Mg2Sb2SeS3I2 in No. 8; PBEsol; mean electronic relative permittivity 9.162; long-wavelength refractive index (mean over directions) 3.027
SnHg3S4 in P-43m; PBEsol (remark: doubtful); mean electronic relative permittivity 10.45; long-wavelength refractive index (mean over directions) 3.233
ordered Na1.5Li0.5SnO3 in No. 1; PBEsol; mean electronic relative permittivity 3.190; long-wavelength refractive index (mean over directions) 1.786
YCd2SbO6 in No. 146; SG4; mean electronic relative permittivity 4.587; long-wavelength refractive index (mean over directions) 2.142; birefringence (extraordinary less ordinary index) -0.057
BeCd3TeSe3 in No. 160; PBEsol (remark: doubtful); mean electronic relative permittivity 7.839; long-wavelength refractive index (mean over directions) 2.800
MgHF in No. 24; r2SCAN; mean electronic relative permittivity 1.604; long-wavelength refractive index (mean over directions) 1.266
ordered ZnAl1.5Ga0.5O4 in No. 166; r2SCAN; mean electronic relative permittivity 3.373; long-wavelength refractive index (mean over directions) 1.837; birefringence (extraordinary less ordinary index) 0.028
ordered CaSe0.5Te0.5 in No. 166; r2SCAN; mean electronic relative permittivity 5.550; long-wavelength refractive index (mean over directions) 2.356
Ba2SiO4 in No. 139; r2SCAN; mean electronic relative permittivity 3.949; long-wavelength refractive index (mean over directions) 1.987; birefringence (extraordinary less ordinary index) -0.043 [experiment: Ba2SiO4 (Pnma): refractive index 1.83 (at 589 nm, greatest principal value, immersion)]
ordered ZnSe0.5S0.5 in No. 8; r2SCAN; mean electronic relative permittivity 5.847; long-wavelength refractive index (mean over directions) 2.418
ordered Cs2PtSTe0.5Se0.5 in No. 8, pressurized to 8 GPa; PBEsol (remark: doubtful); mean electronic relative permittivity 7.615; long-wavelength refractive index (mean over directions) 2.760
SrAg2Te2 in No. 164; HLE16; mean electronic relative permittivity 6.084; long-wavelength refractive index (mean over directions) 2.466
ordered In0.5Ga0.5As0.25P0.75 in No. 5; PBEsol (remark: doubtful); mean electronic relative permittivity 11.92; long-wavelength refractive index (mean over directions) 3.452
ordered Cd0.125Mg0.375Zn0.5Se in No. 156; PBEsol (remark: doubtful); mean electronic relative permittivity 6.364; long-wavelength refractive index (mean over directions) 2.523
CsRbAuP in Ama2; PBEsol (remark: doubtful); mean electronic relative permittivity 7.173; long-wavelength refractive index (mean over directions) 2.678
Li2Ag2TiS4 in No. 121; r²SCAN+D3(BJ); mean electronic relative permittivity 5.383; long-wavelength refractive index (mean over directions) 2.320
CdPbO3 in R-3; AK13 (remark: doubtful); mean electronic relative permittivity 5.522; long-wavelength refractive index (mean over directions) 2.350
ordered RbTa0.5Nb0.5O3 in No. 44; SOGGA; mean electronic relative permittivity 5.226; long-wavelength refractive index (mean over directions) 2.286
CdGa4P4Se in No. 160; PBEsol (remark: doubtful); mean electronic relative permittivity 10.39; mean lattice thermal conductivity at 300 K 12.29 W/(m K); lattice thermal conductivity across the c axis at 300 K 16.09 W/(m K); lattice thermal conductivity along the c axis at 300 K 4.707 W/(m K); mean lattice thermal conductivity at 300 K with a single isotope of each element 12.82 W/(m K); long-wavelength refractive index (mean over directions) 3.224
Cs2Ca2PAs in P4mm; PBEsol; mean electronic relative permittivity 6.160; long-wavelength refractive index (mean over directions) 2.482
FrCsTiCl6 in No. 216; r²SCAN+D3(BJ); mean electronic relative permittivity 3.110; long-wavelength refractive index (mean over directions) 1.764; birefringence (extraordinary less ordinary index) 0.000
ordered In0.2Ga0.2Al0.6Sb in No. 44; PBEsol (remark: doubtful); mean electronic relative permittivity 14.18; long-wavelength refractive index (mean over directions) 3.766
Sr2PtO4 in No. 65; PBEsol (remark: doubtful); mean electronic relative permittivity 4.345; long-wavelength refractive index (mean over directions) 2.084
Sr2ZnCdO2S2 in Cm; r²SCAN+D3(BJ); mean electronic relative permittivity 4.287; long-wavelength refractive index (mean over directions) 2.071